Simulation summary

Compound  Symmetry  Functional  Mean atomic volume [Å³ per atom]  experiment
C$_{20}$H$_{20}$S$_{2}$  #2  rVV10  9.3  volume 10.03 Å³/atom (300 K, diffraction)
Sc$_{2}$Cu$_{2}$Sb  #127  r2SCAN  18.1  -
HfTaZrSi$_{6}$  #3  r2SCAN  15.6  -
LaAu$_{4}$  #139  HSE06  21.8  -
La$_{6}$CoAu$_{2}$N  #14  r2SCAN  27.3  -
VSb$_{2}$  #140  PBEsol  19.5  volume 20.18 Å³/atom (293 K, diffraction)
Rb$_{4}$SrU$_{3}$O$_{12}$  #229  r2SCAN  16.9  -
Mn6OF11  C2  r2SCAN+U  12.8  -
Ca$_{5}$Y  #10  r2SCAN  41.2  -
Hf$_{2}$TiCrN$_{4}$  #10  PBEsol  10.1  -
Pb3STeSe  C2/m  r2SCAN+rVV10  29.6  -
Ba2Mg(PO4)2  P21/c  r2SCAN  14.7  volume 14.52 Å³/atom (293 K, diffraction)